Calculated properties

[DFT-r2SCAN] La2Ag3InAl4 (P-4m2): E_f = -0.43 eV atom⁻¹
[r2SCAN+U+rVV10] Rb3VCl6 (C2/c): calculated minimum direct band gap = 1.57 eV
[r2SCAN+SOC] TiAuB (Cmcm): E_f = -0.74 eV atom⁻¹
[r2SCAN+rVV10] CsAlP2Se2S5 (C2): occupation n_5p per Cs atom = 6.0, centroid of the occupied Cs 5p PDOS (E_VBM = 0) = -7.37 eV, occupation n_3p per Al atom = 1.7, occupation n_3p per P atom = 2.8, occupation n_4p per Se atom = 4.5, centroid of the occupied Se 4p PDOS (E_VBM = 0) = -1.78 eV
[DFT-r2SCAN] Y2CuGa (P21/m): C11 = 106 GPa, C12 = 53.2 GPa, C13 = 40.1 GPa, C22 = 113 GPa, C23 = 59.4 GPa, C33 = 97.1 GPa
[r2SCAN+rVV10] RbTlMgCl4 (P21/m): energy separation between the two highest valence bands = 0.00 eV
[SCAN+rVV10] MgTi3Ru4 (R-3m), +2% biaxial strain in (0001), no Poisson relaxation: average DOS within approximately ±0.2 eV of the Fermi level = 0.690 states/eV per atom
[DFT-r2SCAN] BaCu2CoSe4 (Ama2), for T = 300 K: wavenumber below which modes carry 50% of the heat in a polycrystal with 100 nm grains = 35 cm-1, wavenumber below which modes carry 90% of the heat in a polycrystal with 100 nm grains = 89 cm-1
[DFT-PBEsol] orthorhombic NaBF4, pressure: 1.5 GPa: volume per atom = 11.5 Å^3/atom [experiment: NaBF4 (Cmcm) at ambient pressure: volume = 12.11 Å³/atom (diffraction)]
[r2SCAN+D3(BJ)-ATM] Mg2Cd2Se3Te (R3m): average electron effective mass = 0.16 mₑ
[r2SCAN with HSE06 band edges] Zn4BeS5 (I-4m2), S vacancy (V(S)), Wyckoff position 2c at (0, 0.5, 0.25), growth conditions giving the defect its lowest formation energy: formation energy (charge +2, Fermi level at VBM) = -1.04 eV, formation energy (charge +1, Fermi level at VBM) = 0.82 eV, formation energy (charge 0, Fermi level at VBM) = 1.93 eV, formation energy (charge -1, Fermi level at VBM) = 4.79 eV, formation energy (charge -2, Fermi level at VBM) = 7.86 eV, formation energy (charge -3, Fermi level at VBM) = 12.35 eV
[DFT-r2SCAN] La3InCrS7 (P1): one-dimensional rms displacement of La atoms at 298 K = 0.101 Å, one-dimensional rms displacement of In atoms at 298 K = 0.106 Å, one-dimensional rms displacement of Cr atoms at 298 K = 0.105 Å, one-dimensional rms displacement of S atoms at 298 K = 0.104 Å